Q: What does r2SCAN+U give for NiSb₂O₄ [P4₂/mbc]?
A: The average on-site IFC (Ni) is 200 N/m, the average on-site IFC (Sb) is 328 N/m and the average on-site IFC (O) is 203 N/m.

Task: estimate the r2SCAN+rVV10 shifted to the HSE06 gap result for AlGaZnTe₃Se [P1].
Answer: theoretical absorption onset energy minus bandgap 0.40 eV, direct absorption onset at α = 10 μm⁻¹ 2.85 eV, direct optical absorption coefficient α at λ = 589 nm 0.00 per μm and photovoltaic efficiency limit of a 0.5 μm film from direct optical transitions 9.7 %

Task: estimate the DFT (r2SCAN) result for PtMgLa₂O₆ [P2₁/c] (at 600 K).
Answer: frequency ω at which the normalized cumulative κ_L of 100 nm grains reaches 50% 62 cm-1 and frequency ω at which the normalized cumulative κ_L of 100 nm grains reaches 90% 217 cm-1

Task: estimate the WC result for Pb₃GeSn₂ [P3m1].
Answer: volume 35.6 Å³ per atom

Q: What does HSE06 + SOC give for the junction between ZnCdSe (Zn fraction 0.1875) and Cd₀.₁₈₇₅Mg₀.₈₁₂₅S₀.₂₅Se₀.₇₅ (substrate: Zn₀.₃₇₅Cd₀.₆₂₅Se(001))?
A: The CBM of Cd₀.₁₈₇₅Mg₀.₈₁₂₅S₀.₂₅Se₀.₇₅ relative to Zn₀.₁₈₇₅Cd₀.₈₁₂₅Se is 0.901 eV, the VBM of Zn₀.₁₈₇₅Cd₀.₈₁₂₅Se relative to Cd₀.₁₈₇₅Mg₀.₈₁₂₅S₀.₂₅Se₀.₇₅ is 0.732 eV, the theoretical band gap E_g of Zn₀.₁₈₇₅Cd₀.₈₁₂₅Se is 1.47 eV and the theoretical band gap E_g of Cd₀.₁₈₇₅Mg₀.₈₁₂₅S₀.₂₅Se₀.₇₅ is 3.11 eV.

Q: What does r2SCAN+rVV10 give for Nb₃SeCl₇ [P3m1]?
A: The energy offset between the first and second valence bands is 0.02 eV.

Task: estimate the DFT (r2SCAN) result for Ni₅P₂(101̄1) [P6₃cm] (terminated by Ni over NiP, Ni and P).
Answer: work function φ 4.73 eV

Q: What does DFT (r2SCAN) give for Sn₃Y₂ [P1̄]?
A: The resistivity × MFP, worst axis is 37.9 ×10⁻¹⁶ Ω m².

Q: What does DFT (r2SCAN) give for alpha-ScO₂H?
A: The volume is 9.9 Å³ per atom.

Q: What does r2SCAN+rVV10 give for C₇H₈N₂O₃S [P1̄]?
A: The modulus of elasticity in shear is 9.3 GPa, the Young modulus is 23.8 GPa, the Poisson ratio is 0.28, the ρ is 1.69 g/cm3, the B is 13.9 GPa and the universal anisotropy is 5.3.

Task: estimate the r2SCAN+U shifted to the HSE06 gap result for Ba4YU3O12 [C2/m].
Answer: principal refractive index at 589 nm (5° from a) 2.14, principal refractive index at 589 nm (axis nearly normal to the ab plane) 2.33 and refractive index n_b at 589 nm 2.54

Q: What does DFT (PBEsol) give for YCo2B2 [I4/mmm]?
A: The modulus of elasticity in shear is 117 GPa and the Young modulus is 280 GPa.

Q: What does a fit to the RPA's screening (on r2SCAN's bands) give for Bi₂OS₂ [P4/nmm]?
A: The screening parameter μ is 1.24 Å⁻¹.

Q: What does PBEsol+D3(BJ) give for MgRb₂Cl₂Br₂(001) [I4/mmm] (8.4 Å film) (remark: doubtful: it includes the strain energy of another functional's geometry)?
A: The surface energy is 0.25 J m⁻².

Q: What does r2SCAN+rVV10 give for BiSbAs [C2/m]?
A: The mean ε2 over 800–2500 nm (interband only, no Drude term) is 45.

Q: What does hybrid DFT (HSE06) give for Ba4Sr2C9 [C2/m]?
A: The theoretical min. direct gap is 0.85 eV and the theoretical band gap including spin-orbit coupling is 0.85 eV.

Task: estimate the DFT (r2SCAN) result for Ta₂NbHfGe₂ [Cmcm] (at 10 GPa).
Answer: lowest ω_opt(Γ) (< 0 if imaginary) -46.37 cm-1

Task: estimate the DFT (r2SCAN) result for GaNi₂Ca₂ [C2/c].
Answer: density of states at the Fermi level 0.39 per eV per atom

Task: estimate the r2SCAN+rVV10 result for RbBaNbS4 [P21/m].
Answer: B/G ratio 2.26, P-wave velocity V_P 2.92 km/s, transverse acoustic velocity 1.54 km/s, Debye-averaged speed of sound 1.72 km/s, θ_Debye 164 K and minimum lattice thermal conductivity κ_min 0.34 W/(m·K)

Q: What does r2SCAN+rVV10 give for Cs₂Se₂O₅ [Cm]?
A: The second-order elastic constant C46 is 3.8 GPa.

Task: estimate the DFT (r2SCAN) result for HgBaCs₂F₆ [Fm3̄m].
Answer: electron density-of-states effective mass 0.66 m0, CB effective density of states at 300 K 1.4e+19 cm⁻³, spacing of the two lowest CBs 2.90 eV, effective hole mass 1.5 m0, valence band DOS mass 12 m0 and effective density of states for holes at T = 300 K 1e+21 cm⁻³

Task: estimate the DFT (r2SCAN) result for Ruddlesden-Popper Ba2ZrO4 [I4/mmm].
Answer: volume 16.9 Å³ per atom
As measured, it has a volume of 17.16 Å³/atom (diffraction).

Task: estimate the r2SCAN+rVV10 result for FeKSe₂ [C2/c].
Answer: 1D u_rms(K) at 0 K 0.069 Å, 1D u_rms(Fe) at 0 K 0.047 Å and 1D u_rms(Se) at 0 K 0.050 Å

Task: estimate the r2SCAN+U result for Ti₄Cr₂Ba₂O₁₃ [C2/m].
Answer: c-axis hole effective mass 9.7 m0 and hole effective mass perpendicular to the bc plane 45 m0